DFT results

Within r²SCAN, Ag2Zn2TeO6 in C2/m is found to have an ε∞ of 4.06, a lattice contribution to the static dielectric constant of 4.41, a refractive index of 2.02, a birefringence Δn of 0.044, a R (below Eg) of 0.114 and an optical polarizability of 18.5 Å³ per formula unit.

Sr5P8 in C2/m was studied in r2SCAN and r2SCAN+rVV10, where its ε∞ equals 7.89, its lattice contribution to the static dielectric constant equals 9.24, its refractive index equals 2.81, its birefringence Δn equals 0.012, its R (below Eg) equals 0.225 and its optical polarizability equals 55.4 Å³ per formula unit.

Within r2SCANh, HgTi2O5 in P-1 is found to have an ε∞ of 3.42, a minimum optical phonon frequency at q = 0 of 29 cm-1 and a highest zone-centre vibrational frequency including the LO shift of 983 cm-1.

Tl3SbS3 in R3m was studied in HSE, where its ε∞ equals 8.73, its refractive index equals 2.95, its birefringence Δn equals 0.221, its R (below Eg) equals 0.244 and its optical polarizability equals 33.3 Å³ per formula unit.

octalithium stannate in R-3 was studied in r²SCAN, where its ε∞ equals 3.06, its lattice contribution to the static dielectric constant equals 7.68, its refractive index equals 1.75, its birefringence Δn equals 0.020, its R (below Eg) equals 0.074 and its optical polarizability equals 12.7 Å³ per formula unit.

RuSbAs in Pmn21 was studied in r²SCAN, where its ε∞ equals 21.2, its lattice contribution to the static dielectric constant equals 12.4, its refractive index equals 4.61, its birefringence Δn equals 0.754, its R (below Eg) equals 0.414 and its optical polarizability equals 11.9 Å³ per formula unit.

Within r²SCAN, Cd4ZnO5 in I4 is found to have an ε∞ of 5.69, a lattice contribution to the static dielectric constant of 16.6, a refractive index of 2.39, a birefringence Δn of 0.005, a R (below Eg) of 0.167 and an optical polarizability of 18.1 Å³ per formula unit.

GeSbSe in Pnna was studied in r2SCAN and r2SCAN+rVV10, where its ε∞ equals 10.3, its lattice contribution to the static dielectric constant equals 3.08, its refractive index equals 3.21, its birefringence Δn equals 0.307, its R (below Eg) equals 0.275 and its optical polarizability equals 16.1 Å³ per formula unit.

In3GaP4 in P-43m was studied in HSE, where its ε∞ equals 9.16, its refractive index equals 3.03, its birefringence Δn equals 0.000, its R (below Eg) equals 0.253 and its optical polarizability equals 33.9 Å³ per formula unit.

tetragonal barium tungstate was studied in r²SCAN, where its ε∞ equals 3.26.

Within r²SCAN, BaCaAg2P2 in P-3m1 is found to have an ε∞ of 11.5, a lattice contribution to the static dielectric constant of 17.0, a refractive index of 3.40, a birefringence Δn of 0.526, a R (below Eg) of 0.297 and an optical polarizability of 26.0 Å³ per formula unit.

Within r2SCAN and r2SCAN+rVV10, K5CuSb2 in R-3m is found to have an ε∞ of 5.74, a lattice contribution to the static dielectric constant of 6.36, a refractive index of 2.40, a birefringence Δn of 0.420, a R (below Eg) of 0.169 and an optical polarizability of 40.9 Å³ per formula unit.

strontium selenite in P21/c was studied in r²SCAN, where its ε∞ equals 3.10, its lattice contribution to the static dielectric constant equals 4.97, its refractive index equals 1.76, its birefringence Δn equals 0.118, its R (below Eg) equals 0.076 and its optical polarizability equals 7.87 Å³ per formula unit.

wittichenite (BiCu3S3) was studied in HSE, where its ε∞ equals 8.46, its refractive index equals 2.91, its birefringence Δn equals 0.200, its R (below Eg) equals 0.238 and its optical polarizability equals 22.9 Å³ per formula unit.

As measured, CuWO4 (P-1) has an electronic permittivity of 4.5 (along c, fit to index dispersion from interference fringes). Within HSE, triclinic CuWO4 in P-1 is found to have an ε∞ of 4.85, a refractive index of 2.20, a birefringence Δn of 0.264, a R (below Eg) of 0.141 and an optical polarizability of 8.96 Å³ per formula unit.

Within HSE, ScIn(AsO4)2 in I-4m2 is found to have an ε∞ of 3.55, a refractive index of 1.88, a birefringence Δn of 0.132, a R (below Eg) of 0.094 and an optical polarizability of 15.5 Å³ per formula unit.